| formula | space group | case | functional | remark | result | experiment |
|---|---|---|---|---|---|---|
| SiONH | Cc | - | HSE06 | - | volume per atom 11.2 Å3/atom | - |
| SrAl2ZrO6 | P4/mmm | - | SevenNet-l3i5 (machine-learned potential) | - | single-crystal elastic constant C44 122.6 GPa; VRH Poisson's ratio 0.251; longitudinal wave velocity of the polycrystalline aggregate 7.996 km/s; isotropic aggregate VS 4.612 km/s; Debye temperature (elastic) 700.2 K | - |
| Th4Al7Zn | P2/m | two solute atoms far from each other | PBEsol | - | density of states within about 0.4 eV of the Fermi energy 0.851 states/eV per atom; pair interaction energy (negative = attractive) -0.012 eV | - |
| AlBN2 | P3m1 | - | PBEsol | without LO-TO splitting | maximum zone-center phonon frequency (no LO-TO splitting) 1020 cm^-1 | - |
| lithium tantalate | R-3c | - | r2SCAN | - | formation enthalpy -2.93 eV/atom | LiTaO3 (rhombohedral, R3c): formation enthalpy -1416 kJ/mol (powder, 298 K, oxide melt solution calorimetry with thermochemical cycle) |
| rubidium niobate | P4mm | - | r2SCANh | - | volume per atom 16.1 Å3/atom | RbNbO3 (P-1): volume 17.24 Å³/atom (diffraction) |
| CsFeF6 | R-3 | - | r2SCAN+U | - | volume per atom 16.6 Å3/atom | - |
| Gd2BrCl3 | P3m1 | - | r2SCAN | the magnetic order is undecided | site magnetic moment (max.) 7.30 Bohr magnetons; saturation magnetic polarisation Js 1.09 T; energy of the lowest non-ferromagnetic order relative to the ferromagnetic state 0.0 meV per magnetic atom | - |